First-principles data

When tetragonal Ca2Au3Zn4Al (P-4m2, tetragonal) is calculated with r²SCAN, the real part of the dielectric function at 633 nm is -17 and the absorptive part ε_2 of the complex permittivity for 633 nm light is 15. We ran r²SCAN on hexagonal BaSrIn6 (P-6m2, hexagonal) and found that its orbital-resolved DOS at E_F for Ba 5d (eV⁻¹ per Ba atom) is 0.61, its orbital-resolved DOS at E_F for Sr 4d (eV⁻¹ per Sr atom) is 0.55, its orbital-resolved DOS at E_F for In 5s (eV⁻¹ per In atom) is 0.049 and its orbital-resolved DOS at E_F for In 5p (eV⁻¹ per In atom) is 0.42. When rhombohedral NbCo3 (R-3m, rhombohedral) is calculated with r²SCAN, the elastic modulus c11 is 358 GPa, the elastic modulus c12 is 221 GPa, the elastic modulus c13 is 137 GPa, the elastic modulus c33 is 438 GPa, the elastic modulus c44 is 75.3 GPa and the elastic modulus c14 is -43.6 GPa. We ran DD-RSH-CAM on Se_Mo in bulk Janus 3R-MoSeS and found that its acceptor ionization energy (0/−) is 0.53 eV, its trap depth E_c − E_t (0/−) is 0.81 eV, its trap level E_t − E_v (−/2−) is 1.24 eV and its trap depth E_c − E_t (−/2−) is 0.11 eV. When Hf2Zr6Pd3Ag (P4/mmm) is calculated with r²SCAN, the bulk modulus is 126 GPa. When monoclinic LaMoO4 (C2/c, monoclinic) is calculated with PBEsol+U, the position of the strongest infrared absorption band is 611 cm⁻¹, the intensity of the strongest infrared line is 1830 km/mol, the total integrated IR intensity is 7639 km/mol and the highest polar LO phonon frequency is 795 cm⁻¹. We ran r²SCAN on Li2HfF6 (P-31m) (at 300 K) and found that its κ_ph ∥ a is 3.1 W/(m·K), its κ_lat (b axis) is 3.1 W/(m·K) and its c-axis lattice thermal conductivity is 3.8 W/(m·K). When orthorhombic Y5ScZn6 (Cmmm, orthorhombic) is calculated with r²SCAN, the color coordinate L* is 75, the a* is 0.00, the CIELAB b* (+ yellow, − blue) is 1 and the colour coordinate C* (CIELAB) is 1. When orthorhombic Ba2YCu (Cmcm, orthorhombic) is calculated with r²SCAN, the volume per atom is 42.6 Å^3/atom. When tetragonal Al5P4Sb (I-4m2, tetragonal) is calculated with mBJ, the calculated direct band gap is 1.543 eV. We ran r2SCAN shifted to the HSE06 gap+SOC on CdZn4Te5 (P3m1) and found that its refractive index in the long-wavelength limit is 2.71, its ion-clamped dielectric constant is 7.33, its optical constant n at 589 nm is 3.00, its optical anisotropy Δn in the long-wavelength limit is 0.043, its 589 nm birefringence is 0.088 and its photon energy at which the direct absorption coefficient reaches 1 μm⁻¹ is 1.85 eV. When rhombohedral WN2 (R-3m, rhombohedral) is calculated with r2SCAN+SOC, the volume per atom is 9.8 Å^3/atom. We ran r²SCAN on Fe74P16Ti10 amorphous alloy (remark: a learned potential made the glass) and found that its mass density (ρ) is 6.865 g cm⁻³, its average coordination number is 12.355, its average bond length is 2.602 angstrom and its formation energy is -0.158 eV per atom. We ran GGA-PBEsol on tetragonal ScPdCuGe2 (I-4m2, tetragonal) (-3.6% biaxial strain in the (001) plane, other dimensions held) and found that its min. optical phonon freq. at Γ (imag. as negative) is 113.4 cm⁻¹. When YTaGa (P4/nmm) is calculated with SevenNet-l3i5 (machine-learned potential), the min. optical phonon freq. at Γ (imag. as negative) is 61.49 cm⁻¹. When hexagonal Fe3GeTe2 (P6_3/mmc, hexagonal) is calculated with rVV10, the magnetic moment per atom is 1.05 μB/atom. In the lab, Fe3GeTe2 (P63/mmc) shows a saturation moment per atom of 0.7391 μB (2 K, vibrating-sample magnetometry). We ran r²SCAN on tetragonal V2Pd3 (I4/mmm, tetragonal) and found that its mean net atomic charge of V from Bader analysis is 1.02 e and its mean net atomic charge of Pd from Bader analysis is -0.68 e. When Te_Se in monoclinic Ag2Ga2TeSe3 (C2, monoclinic) (site 4c at 0.25 0.23 0.29, in the growth that favours it most) is calculated with r2SCAN+rVV10 with HSE06 band edges, the defect formation energy with E_F halfway between the VBM and CBM is 0.05 eV. We ran HSE on gallium replacing silicon at the interface between TiSi(111) and Si(001) (1.12×10¹⁴ per cm²) (remark: an idealized interface; the same calculation in r2SCAN failed its lab check) and found that its electron Schottky barrier height is 0.55 eV and its hole barrier height is 0.60 eV. We ran r²SCAN on orthorhombic Ru2Ge (Pnma, orthorhombic) and found that its orbital-resolved DOS at E_F for Ru 4d (eV⁻¹ per Ru atom) is 1.07, its orbital-resolved DOS at E_F for Ge 4s (eV⁻¹ per Ge atom) is 0.028 and its orbital-resolved DOS at E_F for Ge 4p (eV⁻¹ per Ge atom) is 0.11. We ran HSE on monoclinic La6IrSe5 (C2/m, monoclinic) and found that its calculated bandgap energy is 0.00 eV. When tetragonal Rb2SeCl4IBr (I4mm, tetragonal) (+2.4% biaxial strain in the (110) plane, other dimensions held) is calculated with PBEsol+D3(BJ), the calculated bandgap energy is 1.53 eV. We ran r²SCAN on hexagonal Nb3CoAl3Ge2 (P-62m, hexagonal) and found that its density of states N(E) averaged over approximately E_F ± 0.2 eV is 0.387 states/eV per atom. When tetragonal MoO2 (-0.75% biaxial strain in the (110) plane) is calculated with r²SCAN, the lattice strain perpendicular to the (110) planes is 0.369 %. We ran r²SCAN on hexagonal Pr2Ni12As7 (P-6, hexagonal) and found that its Pr 5d PDOS per atom integrated over occupied states is 2.5, its normalized first moment of the occupied Pr 5d projected density of states about E_F is -3.15 eV, its Ni 3d PDOS per atom integrated over occupied states is 8.9, its normalized first moment of the occupied Ni 3d projected density of states about E_F is -2.02 eV, its As 4s PDOS per atom integrated over occupied states is 1.6 and its normalized first moment of the occupied As 4s projected density of states about E_F is -12.42 eV. We ran HSE on As_N in 2H-AlN and found that its photoluminescence linewidth at 300 K for recombination of a conduction-band electron with the defect in charge state +1 is 0.60 eV. When tetragonal PdCuAu (I4mm, tetragonal) is calculated with r²SCAN, the volume per atom is 14.6 Å^3/atom. When monoclinic Sr2SeI2 (C2/m, monoclinic) is calculated with HSE06+D3(BJ), the calculated bandgap energy is 3.77 eV. When Sc_Y in cubic YSc3O6 (Ia-3, cubic) (in the growth that favours it most) is calculated with r2SCAN with HSE06 band edges (remark: Its formation energy is below zero at every Fermi level, so either the crystal takes up this defect in bulk, or a competing phase that would limit it isn't listed), the defect formation energy with E_F halfway between the VBM and CBM is -0.22 eV. When a (001) slab of tetragonal Ce7In3O2 (I4/mmm, tetragonal) is calculated with PET-MAD, on structures that it relaxed and DFT didn't (remark: on (001), with the saddle 1.46 eV below the gas), the activation energy for dissociative chemisorption of N2(g) (ML potential energies and geometries) is 0.00 eV. When Ca3SiO4Br2 (P-1) is calculated with r²SCAN, the effective mass of electrons is 0.42 m_0. We ran PET-OMat-S (machine-learned potential) on tetragonal Cd2SnSiP4 (I-4, tetragonal) and found that its bulk modulus is 63 GPa.